Computed values

With PET-OMAD-S (machine-learned potential), we obtain for CsLaS$_{2}$ (space group R$\bar{3}$m) a direction-averaged CLTE at 300 K of 15.71 ppm/°C, an average Grüneisen parameter at 300 K of 1.420, a constant-pressure heat capacity at 300 K of 98.24 J/(mol K) and a S_298.15 of 167.76 J/(mol K).
With GGA-PBEsol, we obtain for AlB2-type zirconium diboride (ZrB2) a direction-averaged CLTE at 300 K of 4.653 ppm/°C, an average Grüneisen parameter at 300 K of 1.329, a constant-pressure heat capacity at 300 K of 48.18 J/(mol K) and a S_298.15 of 34.92 J/(mol K). Experimentally, it has a linear thermal expansion coefficient of 6 10⁻⁶/K (hexagonal), a heat capacity of 11.53 cal/(mol K) (single crystal, 298.15 K) and a standard entropy of 35.9 J/(mol K) (298 K).
Calculations on altaite (lead(II) telluride) (PbTe) with DFT-LDA yield a direction-averaged CLTE at 300 K of 16.36 ppm/°C, an average Grüneisen parameter at 300 K of 1.906, a constant-pressure heat capacity at 300 K of 50.70 J/(mol K) and a S_298.15 of 106.58 J/(mol K). Measurements on PbTe (Fm-3m) find a linear thermal expansion coefficient of 19.8 10⁻⁶/K (cubic, 300 K), a Grüneisen parameter of 2 (approximate value), a heat capacity of 50.2 J/(mol K) (rocksalt, 300 K) and a standard entropy of 27.6 cal/(mol K) (single crystal, 298 K).
With GGA-PBEsol, we obtain for indium(III) antimonide (InSb) a direction-averaged CLTE at 300 K of 5.296 ppm/°C, an average Grüneisen parameter at 300 K of 0.585, a constant-pressure heat capacity at 300 K of 48.50 J/(mol K) and a S_298.15 of 88.82 J/(mol K). When it is measured, the linear thermal expansion coefficient is 5.37 10⁻⁶/K (295 K), the Grüneisen parameter is 0.56 (high-temperature value, thermal expansion), the heat capacity is 11.673 cal/(mol K) (298 K) and the standard entropy is 20.95 cal/(mol K) (298 K).